formula  space group  system  measured  functional  remark  result
Zn5Sr2Si  Cmcm  -  -  r2SCAN  -  average atomic basin volume of strontium from Bader analysis 18.8 Å^3; average atomic basin volume of zinc from Bader analysis 20.0 Å^3; average atomic basin volume of silicon from Bader analysis 30.1 Å^3
Mg23Ba6  Fm-3m  -  -  r2SCAN  without LO-TO splitting  highest optical phonon frequency at Γ 250 1/cm
SnIn2Y  P4/mmm  -  -  r2SCAN  -  mass per unit volume 7.24 g/cc; E_hull (compound itself excluded from the hull) 13 meV atom⁻¹; atomization energy per atom 3.54 eV/atom; D(EF) 0.42 per eV per atom
In2Ir4SrGe4  I-42m  -  -  r2SCAN  -  n(Ge 4s) per atom summed over filled states 1.4; occupied Ge 4s band centre relative to the VBM -9.06 eV; n(Ge 4p) per atom summed over filled states 2.8; occupied Ge 4p band centre relative to the VBM -3.72 eV
Ta2Co on ZnS(001)  -  -  -  r2SCAN  -  γ_int 0.77 J/m²
BiSn4In5  P4/mmm  -  -  r2SCAN  -  main component Vzz of the EFG tensor at Bi -25.2 ×10²¹ V/m²; quadrupole asymmetry parameter for bismuth 0.00; magnitude of the Bi quadrupole coupling constant 257 MHz; highest ν_NQR(Bi) 42.9 MHz
ZnGa2GeN4  I-42m  N vacancy  -  r²SCAN with HSE06 band edges  -  zero-phonon energy for hole capture at a centre of charge 0 2.61 eV; lattice reorganization energy λ (h⁺ capture, initial q = 0) 0.60 eV; average phonon energy for hole capture in charge state 0 50 meV; Huang–Rhys factor (lower bound) for hole capture in the 0 charge state 12.0; classical NMP hole-capture barrier (initial charge state 0) 1.68 eV; luminescence band maximum for radiative capture of a hole by the defect with charge 0 2.01 eV
Nb4Ag2O11  R3c  -  smallest direct gap = 3.3 eV (powder, UV-visible diffuse reflectance), band gap = 3.1 eV  HSE06  -  calculated Eg (direct) 3.85 eV; calculated band gap including spin-orbit coupling 3.75 eV
Ge2Ga2S5  P-3m1  (0001) in-plane biaxial strain of -2.4%  -  SCAN  -  D(E) averaged from about 0.2 eV below to about 0.2 eV above EF 0.125 states/eV per atom
V7NbTi6S26  P-3  -  -  r2SCAN  -  E_hull (compound itself excluded from the hull) 38 meV atom⁻¹; D(EF) 0.36 per eV per atom
NbPdAu  Pnma  -  -  r2SCAN  -  elastic constant C44 118 GPa; elastic constant C55 54.4 GPa; elastic constant C66 110 GPa
InSc2YN4  P4/mmm  +2% (001) biaxial strain, out-of-plane dimension fixed  -  PBEsol  doubtful  lowest zone-center optical phonon frequency (negative if imaginary) -121.2 1/cm
KInH2F4  I422  -  -  vdW-DF2  -  lowest zone-center optical phonon frequency (negative if imaginary) 70.15 1/cm
RhPdFeGe  F-43m  -  -  HISS  doubtful: the run may have ended in a false, metastable or unconverged electronic or spin state  net magnetic moment μ 0.97 Bohr magnetons per atom
Mo3BaTe3  P63/m  -  -  r²SCAN+rVV10  -  elastic constant C11 74.9 GPa; elastic constant C12 35.3 GPa; elastic constant C13 34.5 GPa; elastic constant C33 184 GPa; elastic constant C44 42.3 GPa
Cu2PtSc  Pmmn  -  -  r2SCAN  -  wavelength at the reflectance minimum 690 nm; reflectivity at the bottom of the spectral dip 43 %
Fd-3m PrMg2(100) on P-4m2 Ga2AsP(001) [zincblende (100)]  -  -  -  r²SCAN+rVV10  -  smallest cross-interface atomic separation 2.61 Å; interface dipole Δ -1.14 eV
Ga4CaBaO8  Imm2  point defect Ca(Ba)  -  r²SCAN with HSE06 band edges  -  N_unpaired (q = +1) 1; N_unpaired (q = 0) 0.00
Ti12Mn12N5  F-43m  double counting: fixed, bands: r2scan, kelvin: 600  -  r²SCAN+DMFT at 600 K with a fixed double counting, paramagnetic  -  DMFT-calculated electronic gap of the paramagnet 0.0 eV; DFT+DMFT mass enhancement factor 1.42; DMFT Sommerfeld coefficient per mole of formula units 79.4 mJ/(mol K²); DMFT long-time local moment along one axis in the paramagnetic state, maximum over sites 0.52 μB; largest DMFT instantaneous on-site magnetic moment (z component) 2.03 μB
CdCu2GeSeS3  Cm  -  -  r²SCAN + spin-orbit coupling  -  valence-band spin splitting 5 meV; valence-band spin-splitting coefficient α 0.29 eV Å; spin splitting ΔCB 2 meV; coefficient α of the linear-in-k spin splitting in the conduction band 0.25 eV Å
PbCdK2  Cmcm  for T = 300 K  -  r2SCAN  -  frequency below which phonons contribute 50% of κL in 100 nm grains 24 1/cm; frequency below which phonons contribute 90% of κL in 100 nm grains 87 1/cm
K2CeInCl8  P2/m  -  -  r²SCAN+U  -  saturation magnetic polarisation Js 0.030 T
AlInCu2Te4  I-42m  -  -  r²SCAN+rVV10  -  pressure coefficient dω/dp of the highest optical phonon 8.5 cm-1/GPa; mode Grüneisen parameter of the highest-frequency phonon 1.43; minimum mode Grüneisen parameter for frequencies at or above 50 cm-1 -1.9; bulk modulus 56 GPa
NiPrGe  Pnma  -  -  r2SCAN  -  elastic constant C44 58.7 GPa; elastic constant C55 46.6 GPa; elastic constant C66 50.8 GPa